Benchmark for TaCr2 (Fd-3m)

Lattice constant a. Calculations give 6.893 Å with r2SCAN and 6.929 Å with PBE. In the lab it is 6.961 Å (low-temperature, MgCu2 type), 6.947 Å (MgCu2 type) and 6.95 Å (C15).

Entropy at 300 K. Calculations give 86.04 J/(K mol TaCr2) with r2SCAN and 86.25 J/(K mol TaCr2) with PBEsol. Measurements give 88.1 J/(mol K) (standard entropy, cubic, 298 K).

Formation energy. Calculations give 0.043 eV/atom with r²SCAN+rVV10, 0.025 eV/atom with MS-PBEl, -0.12 eV/atom with PBEsol, -0.131 eV/atom with PET-OMat-S (machine-learned potential), 0.591 eV/atom with HSE06, -0.13 eV/atom with MACE-MPA-0 (machine-learned potential), -0.105 eV/atom with LDA, -0.119 eV/atom with PBE, 0.057 eV/atom with r2SCAN and -0.132 eV/atom with RPA@r²SCAN. In the lab it is -27 kJ/mol, or -0.0932 eV per atom (formation enthalpy, at 298 K, from earlier thermochemical measurements), -26.99 kJ/mol, or -0.09323 eV/atom (formation enthalpy, 298 K, heat capacity combined with earlier thermochemical measurements) and -27 kJ/mol, or -0.0933 eV/atom (formation enthalpy, cubic, 298 K).